Calculated properties

- SrTiO3 (Amm2), -2% biaxial strain in the (010) plane: GW (G₀W₀@PBEsol) theoretical min. direct gap 4.042 eV; vs experiment: unstrained SrTiO3 (cubic perovskite, Pm-3m): smallest direct gap 3.77 eV (single crystal, 300 K, spectroscopic ellipsometry)
- rhombohedral ordered Mg0.5Zn0.5Se (R-3m, #166), -2.4% uniaxial deformation along [0001]: HSE06@PBE theoretical min. direct gap 1.439 eV
- diamond cubic Si (Fd-3m): PBE0@PBE theoretical min. direct gap 3.913 eV; vs experiment: smallest direct gap 3.4 eV (298 K, at Γ)
- 2H-germanium (11-20), H-capped slab of thickness 10.0 Å: HSE06 theoretical min. direct gap 1.982 eV
- tetragonal BeZnS2 (P-4m2, #115), -0.5% uniaxial deformation along [100]: PW91 theoretical min. direct gap 3.184 eV
- beta-BaCu2S2, (001) biaxial strain, ε = +2%: PBEsol theoretical min. direct gap 0.233 eV; vs experiment: unstrained BaCu2S2 (α, Pnma): band gap 2.3 eV
- CaAlSiH (P3m1): HSE06 theoretical min. direct gap 1.716 eV
- KSbO3 (R-3), on the lattice of AgSbO3: PBE0@PBE theoretical min. direct gap 5.577 eV